First-principles data

orthorhombic CaIrIn<sub>4</sub> (#51), (211) surface plane, outermost layer IrIn, subsurface Ca by r2SCAN → direction-averaged surface stress (tensile positive) 1.3 N/m
UPTe (I4/mmm), (100) surface, 4.0 Å film by HSE06 → net magnetic moment μ 0.8 μB/atom
cubic PdSnS (#198), at T = 300 K by r2SCAN → third-order anharmonic force in classically sampled thermal configurations as a percent of the harmonic force 18, percentage share of four-phonon interactions in the scattering of heat-conducting phonons 4, percentage contribution of tunneling to thermal conductivity 1
Cu2TeBr (P4mm) by r2SCAN+rVV10 → Drude plasma frequency 3.67 eV, Fermi-surface rms average of v<sub>F</sub> 6.51 ×10⁵ m/s, resistivity–mean free path product (ρλ) 24.2 ×10⁻¹⁶ Ω m², smallest intraband plasma frequency 0.47 eV, plasma frequency along the direction where it is highest 4.48 eV, ρλ product along the best axis 16.3 ×10⁻¹⁶ Ω m²
Cm2Ge2O7 (P1) by r2SCAN → mean atomic volume 14 Å^3/atom
PuS (R-3m) by r2SCAN → mean atomic volume 22 Å^3/atom; vs expt.: PuS (Fm-3m): volume 21.21 Å³/atom (diffraction)
monoclinic Mg<sub>4</sub>Cu<sub>2</sub>In<sub>5</sub> (#10) by r2SCAN → mean atomic volume 21 Å^3/atom
tetragonal Ba<sub>3</sub>In<sub>2</sub>O<sub>6</sub> (#139), Ba(3d5/2) photoemission peak by HSE06 → core-level binding energy referenced to the VBM 773.70 eV
SrNi2RhGa4 (R-3m) by r2SCAN → Drude plasma frequency 4.33 eV, Fermi-surface rms average of v<sub>F</sub> 5.45 ×10⁵ m/s, resistivity–mean free path product (ρλ) 15.2 ×10⁻¹⁶ Ω m², smallest intraband plasma frequency 2.08 eV, plasma frequency along the direction where it is highest 5.10 eV, ρλ product along the best axis 11.4 ×10⁻¹⁶ Ω m²
cubic MgPd<sub>2</sub>Cu (#225) by EAM (force field) → lowest zone-center optical phonon frequency (negative if imaginary) 131.4 cm^-1
UBr₂F₂ (C2/m, no. 12) by r2SCAN+rVV10 → electron occupation of the 2p subshell per fluorine atom 5.4, occupied F 2p band center relative to the valence band maximum -5.62 eV
I4/mmm Sm2O2Te(101) on F-43m AlP(110) by r2SCAN+rVV10 with HSE06 band edges (remark: 4f levels left out) → valence band discontinuity ΔE<sub>v</sub> (positive if higher in the film) 0.731 eV, conduction band discontinuity ΔE<sub>c</sub> (positive if higher in the film) 0.491 eV